Calculations on NaCo2O4 (#141) with r2SCAN+U yield a B0 of 157 GPa.
In the lab, Be3Al2Si6O18 (P6/mcc) shows a band gap of 8.9 eV (single crystal, 300 K, estimate from VUV reflection and luminescence excitation spectra). With r2SCAN+D3, we obtain for beryllium aluminum silicate (Be3Al2Si6O18) (#192) a calculated direct gap Eg^dir of 6.24 eV.
Calculations on MgRh2IrO6 (#146) with r2SCAN yield a maximum phonon frequency of 654 cm⁻¹, a ⟨ωph⟩ of 399 cm⁻¹, a ΘD from the first moment of the phonon DOS of 765 K, a width of the largest phonon bandgap of 40 cm⁻¹, a zero-point energy of 74.2 meV/atom and a gravimetric heat capacity at constant volume (298 K) of 0.349 kJ/(kg K).
With r2SCAN+SOC, we obtain for AgVO2(SeO3) (#57) a hole-band spin splitting of 0.00 meV, a VB spin-splitting coefficient α of 0.00 eV Å, a conduction-electron spin splitting of 0.00 meV and a conduction-band spin-splitting coefficient α of 0.00 eV Å.
Calculations on germanium selenide (GeSe) (#166) with r2SCAN+rVV10 yield a vibrational contribution to the free energy at 50 K of 25 meV/atom, a vibrational contribution to the free energy at 100 K of 20 meV/atom, a vibrational contribution to the free energy at 200 K of -3 meV/atom, a vibrational contribution to the free energy at 298 K of -38 meV/atom, a vibrational contribution to the free energy at 600 K of -187 meV/atom and a vibrational contribution to the free energy at 1000 K of -444 meV/atom.
With r2SCAN, we obtain for Nb2Se (#12) a superconducting gap Δ of 0.47 meV, a relative spread of the superconducting gap of 47 %, a λL of 100 nm, a ξ of 79 nm, a Sommerfeld constant γ including the electron-phonon factor (1 + λ) of 6.0 mJ/(K² mol of formula units) and a DOS at EF summed over both spin channels of 0.52 per eV per atom.
Calculations on Si5C2F12 (#215) with rev-vdW-DF2 yield a mean atomic volume of 15.7 Å³ per atom.
With r2SCAN+SOC, we obtain for Ni8Rh (I4/mmm) a magnetocrystalline anisotropy constant of 0.21 MJ/m³, an anisotropy field of 0.63 T, a κ (magnetic hardness) of 0.62, a BH_max limit of 138 kJ/m³ and a spin part of the magnetisation of 0.83 T.
Calculations on 1L SnS2 supported on Al(110) with r2SCAN+rVV10 (remark: the sheet didn't stay whole) yield an unrelaxed separation energy per unit area of 7.406 J m⁻², an interfacial spacing of 1.168 angstrom, a work function Φ of the contact of 4.143 eV and a change in vacuum level upon adsorption of the 2D material of 2.080 eV.
With PBEsol, we obtain for δ′-niobium nitride (#194) (ε = +1.5% along [1-100], all other strain components zero) a lowest Γ-point phonon frequency excluding acoustic modes (imaginary reported as negative) of 166.4 cm⁻¹.
Calculations on Ni14IrPt (Amm2) with r2SCAN yield a ρλ along the worst axis of 11.6 ×10⁻¹⁶ Ω m² and a transport spin polarisation of 37 %.
With HSE06, we obtain for the Fe-Si pair (Fe_Ga–Si_Ga) in β-gallium oxide (remark: shallow levels aren't counted) a maximum stable charge of 2 e and a lowest stable charge state of 0 e.
With r2SCAN with HSE06 band edges, we obtain for the Ag vacancy in Ag3Sn2Si3P6 (#217) a (0/-) charge transition level above the VBM of 0.02 eV and a (0/-) charge transition level below the CBM of 0.49 eV.
With r2SCAN+rVV10, we obtain for the (010) facet of diindium pentatelluride(I) (terminated by Te over Te and Te, from the bulk band edges) a surface IP of 5.30 eV.
With r2SCAN, we obtain for NdRh2B2C (#139) a shortest B–C distance of 1.50 angstrom, a shortest Rh–B distance of 2.20 angstrom and a shortest Nd–C distance of 2.72 angstrom.
Calculations on Cu2Au3Ga2 (C2/m) with r2SCAN yield a volume-specific absorption cross-section σ_abs/V of a small sphere in H₂O (400–700 nm) of 18 μm²/μm³ and a volume-specific absorption cross-section σ_abs/V of a small sphere in H₂O (700–1350 nm) of 2.6 μm²/μm³.
Calculations on Hf2Fe3Pt (#194) with r2SCAN yield a Hf spin moment magnitude (with SOC) of 0.16 μB and a Fe spin moment magnitude (with SOC) of 2.62 μB.
Calculations on Cu2HgSnSSe3 (Aem2) with PET-OMat-S (machine-learned potential) yield a shear sound speed (polycrystalline) of 1.745 km/s and an elastic Debye temperature θD of 200.3 K.
Calculations on Sb on Te's site in YCuTe2 (P3m1) (site 1c at 2/3 1/3 0.28) with r2SCAN+rVV10 with HSE06 band edges yield a (0/-) charge transition level above the VBM of 0.02 eV and a (0/-) charge transition level below the CBM of 1.10 eV.
With r2SCAN, we obtain for the (211) facet of indium oxide (In2O3) (#46) (remark: may be polar) a specific surface energy of 0.99 J m⁻².
Calculations on the (130) facet of PrOs4B4 (#86) with r2SCAN yield a work function of 4.72 eV.
With r2SCAN+U, we obtain for 3R-silver nickelate (#166) a d(log moment)/d(log volume) of 1.11 and a B of 147 GPa.
Calculations on MnAlSi (#107) (300 K) with r2SCAN yield a κL along a of 37 W/mK, a lattice thermal conductivity along [010] of 37 W/mK and a LTC along the c-axis of 32 W/mK.
With HSE06, we obtain for Sr2La2Cr3MoO12 (#12) a calculated energy gap of 1.38 eV.
Calculations on vanadium tetrafluoride (VF4) (#14) with r2SCAN+U+rVV10 yield an elastic modulus c46 of -21.0 GPa.
Calculations on BePbS2 (#12) with PBEsol yield a lowest Γ-point phonon frequency excluding acoustic modes (imaginary reported as negative) of -249.9 cm⁻¹.
Calculations on Pt9AuGa2 (#123) with r2SCAN yield a mean ε2 over 800–2500 nm (interband only, no Drude term) of 46.
With BEEF-vdW, we obtain for As2STe2 (P2/m) a formation energy of 0.02 eV/atom.
Calculations on the (010) facet of BeSiAs2 (#33) with r2SCAN yield a specific surface energy of 0.89 J m⁻².
With r2SCAN, we obtain for KMgCl3·6H2O (#15) an effective mass of holes at 17° to the bc-plane normal of 20 m0 and a hole eff. mass (17° from c) of 44 m0.
With PET-MAD-S 1.6 (machine-learned potential), we obtain for TiNb2C2 (Immm) a B0 of 195 GPa.
With r2SCAN, we obtain for Zr3Ti2Ni3 (P63/mcm) a B0 of 135 GPa.